{"formula": "MoW7", "sg": "Im-3m", "xc": "r2SCAN meta-GGA", "volume at 300 K [Å³/atom]": 15.96, "density at 300 K [g/cm³]": 17.98, "static bulk modulus [GPa]": 314, "bulk modulus at 0 K [GPa]": 312, "bulk modulus at 300 K [GPa]": 309, "heat capacity at constant pressure at 300 K [J/(mol K)]": 192.8}
{"formula": "GaFe3V", "sg": "Cmcm", "xc": "r2SCAN meta-GGA", "energy above hull [meV/atom]": 29, "cohesive energy [eV/atom]": 4.43, "states at Fermi level [per eV per atom]": 0.60, "unenhanced Sommerfeld coefficient [mJ/(mol K²)]": 7.05, "density [g/cm³]": 7.72}
{"formula": "MgRb4F6", "sg": "R-3c", "xc": "r2SCAN meta-GGA", "isochoric heat capacity (50 K) [J/(mol K)]": 82, "isochoric heat capacity (100 K) [J/(mol K)]": 161, "isochoric heat capacity (200 K) [J/(mol K)]": 230, "isochoric heat capacity (298 K) [J/(mol K)]": 252, "isochoric heat capacity (600 K) [J/(mol K)]": 268, "isochoric heat capacity (1000 K) [J/(mol K)]": 272}
{"formula": "NiMgSb", "sg": "F-43m", "case": "at the lattice parameters of InNiSb", "xc": "PBEsol+DMFT", "electronic heat capacity coefficient γ [mJ/(mol K²)]": 4.983}
{"formula": "Zn2Ba2ClF7", "sg": "P21/m", "xc": "r2SCAN meta-GGA", "isochoric heat capacity (50 K) [J/(mol K)]": 73, "isochoric heat capacity (100 K) [J/(mol K)]": 162, "isochoric heat capacity (200 K) [J/(mol K)]": 244, "isochoric heat capacity (298 K) [J/(mol K)]": 270, "isochoric heat capacity (600 K) [J/(mol K)]": 292, "isochoric heat capacity (1000 K) [J/(mol K)]": 296}
{"formula": "hexagonal SnNi3", "experimental value": "Sommerfeld coefficient = 9 mJ/(mol K²) (from the heat capacity, on a polycrystal)", "xc": "PBEsol+DMFT", "electronic heat capacity coefficient γ [mJ/(mol K²)]": 7.016}
{"formula": "Zn2Rh3Ta", "sg": "P4/mmm", "xc": "r2SCAN meta-GGA", "energy above hull [meV/atom]": 77, "cohesive energy [eV/atom]": 5.10, "states at Fermi level [per eV per atom]": 0.29, "unenhanced Sommerfeld coefficient [mJ/(mol K²)]": 4.08, "density [g/cm³]": 11.99, "formation energy with spin-orbit coupling [eV/atom]": -0.567}
{"formula": "Sc4GeC2S", "sg": "P-6m2", "xc": "r2SCAN meta-GGA", "energy above hull [meV/atom]": 27, "cohesive energy [eV/atom]": 5.91, "states at Fermi level [per eV per atom]": 0.09, "unenhanced Sommerfeld coefficient [mJ/(mol K²)]": 1.68, "density [g/cm³]": 3.98}
{"formula": "ZrTa2Si", "sg": "Cmcm", "xc": "r2SCAN meta-GGA", "energy above hull [meV/atom]": 74, "cohesive energy [eV/atom]": 7.08, "states at Fermi level [per eV per atom]": 0.55, "unenhanced Sommerfeld coefficient [mJ/(mol K²)]": 5.20, "density [g/cm³]": 11.01, "formation energy with spin-orbit coupling [eV/atom]": -0.519}
{"formula": "V8Mg7CaO16", "sg": "P-1", "xc": "a learned potential, harmonic, at constant volume, without any electrons' part, on a structure that the potential relaxed and DFT didn't", "harmonic heat capacity at 298 K by a learned potential [J/(mol K)]": 611}
{"formula": "Ta2GaC MAX phase", "sg": "P63/mmc", "experimental value": "density = 13.05 g/cm³ (theoretical density from lattice parameters)", "xc": "r2SCAN meta-GGA", "energy above hull [meV/atom]": 0.0, "cohesive energy [eV/atom]": 7.17, "states at Fermi level [per eV per atom]": 0.38, "unenhanced Sommerfeld coefficient [mJ/(mol K²)]": 3.52, "density [g/cm³]": 13, "formation energy with spin-orbit coupling [eV/atom]": -0.578}
{"formula": "Hf4N3", "sg": "R3m", "xc": "r²SCAN, harmonic, at constant volume", "harmonic heat capacity at 298 K by r2SCAN [J/(mol K)]": 142.8}
{"formula": "alpha-magnesium sulfate (MgSO4)", "experimental value": "linear thermal expansion coefficient = 12.5 10⁻⁶/K (300 K, neutron powder diffraction); MgSO4 (orthorhombic): standard entropy = 91.6 J/(mol K) (298 K); MgSO4 (phase not stated): heat capacity = 96.5 J/(mol K) (298 K)", "xc": "DFT (PBEsol)", "lowest optical phonon at the zone centre (negative if imaginary) [cm⁻¹]": 147.9, "mean linear thermal expansion coefficient at 300 K [10⁻⁶/K]": 12.87, "mean Grüneisen parameter at 300 K": 1.087, "heat capacity at constant pressure at 300 K [J/(mol K)]": 97.56, "entropy at 298.15 K [J/(mol K)]": 90.06}
{"formula": "LaRhAl", "sg": "Pbcm", "xc": "r2SCAN meta-GGA", "energy above hull [meV/atom]": 20, "cohesive energy [eV/atom]": 5.17, "states at Fermi level [per eV per atom]": 0.48, "unenhanced Sommerfeld coefficient [mJ/(mol K²)]": 3.42, "density [g/cm³]": 6.94}
{"formula": "CoNi4Pt", "sg": "Imma", "xc": "r2SCAN meta-GGA", "energy above hull [meV/atom]": 104, "cohesive energy [eV/atom]": 4.80, "states at Fermi level [per eV per atom]": 1.15, "unenhanced Sommerfeld coefficient [mJ/(mol K²)]": 16.20, "density [g/cm³]": 11.77, "formation energy with spin-orbit coupling [eV/atom]": 0.037}
{"formula": "CeSe2S", "sg": "P21/m", "xc": "r²SCAN+rVV10", "isochoric heat capacity (50 K) [J/(mol K)]": 37.2, "isochoric heat capacity (100 K) [J/(mol K)]": 68.0, "isochoric heat capacity (200 K) [J/(mol K)]": 88.8, "isochoric heat capacity (298 K) [J/(mol K)]": 94.4, "isochoric heat capacity (600 K) [J/(mol K)]": 98.4, "isochoric heat capacity (1000 K) [J/(mol K)]": 99.2}
{"formula": "Th3CO4", "sg": "R-3m", "xc": "r²SCAN, harmonic, at constant volume", "harmonic heat capacity at 298 K by r2SCAN [J/(mol K)]": 167.2}
{"formula": "Rh2Nb3As2", "sg": "P21/m", "xc": "PET-MAD, harmonic, at constant volume, on a structure that the potential relaxed and DFT didn't", "harmonic heat capacity at 298 K by a learned potential [J/(mol K)]": 163.8}
{"formula": "YTeSe", "sg": "Immm", "xc": "r²SCAN+rVV10", "energy above hull [meV/atom]": 28, "cohesive energy [eV/atom]": 4.85, "states at Fermi level [per eV per atom]": 0.17, "unenhanced Sommerfeld coefficient [mJ/(mol K²)]": 1.20, "density [g/cm³]": 5.93, "formation energy with spin-orbit coupling [eV/atom]": -1.667}
{"formula": "W2Cs3Cl9", "sg": "P63/mmc", "xc": "r²SCAN+U+rVV10", "vibrational entropy (50 K) [J/(mol K)]": 105, "vibrational entropy (100 K) [J/(mol K)]": 241, "vibrational entropy (200 K) [J/(mol K)]": 435, "vibrational entropy (298 K) [J/(mol K)]": 564, "vibrational entropy (600 K) [J/(mol K)]": 802, "vibrational entropy (1000 K) [J/(mol K)]": 979}
{"formula": "Zn2AgPt3", "sg": "P4/mmm", "xc": "r2SCAN meta-GGA", "energy above hull [meV/atom]": 10, "cohesive energy [eV/atom]": 4.25, "states at Fermi level [per eV per atom]": 0.27, "unenhanced Sommerfeld coefficient [mJ/(mol K²)]": 3.84, "density [g/cm³]": 15.37, "formation energy with spin-orbit coupling [eV/atom]": -0.407}
{"formula": "CuPd8", "sg": "I4/mmm", "xc": "r2SCAN meta-GGA", "energy above hull [meV/atom]": 2, "cohesive energy [eV/atom]": 4.10, "states at Fermi level [per eV per atom]": 1.37, "unenhanced Sommerfeld coefficient [mJ/(mol K²)]": 28.98, "density [g/cm³]": 11.58}
{"formula": "MnCu2NaBr6", "sg": "C2/c", "xc": "r²SCAN+U+rVV10", "energy above hull [meV/atom]": 52, "states at Fermi level [per eV per atom]": 0.53, "unenhanced Sommerfeld coefficient [mJ/(mol K²)]": 12.6, "density [g/cm³]": 4.44}
{"formula": "Ga4Mn2Sc", "sg": "I4/mmm", "xc": "r2SCAN meta-GGA", "energy above hull [meV/atom]": 21, "cohesive energy [eV/atom]": 3.50, "states at Fermi level [per eV per atom]": 0.39, "unenhanced Sommerfeld coefficient [mJ/(mol K²)]": 6.51, "density [g/cm³]": 6.60}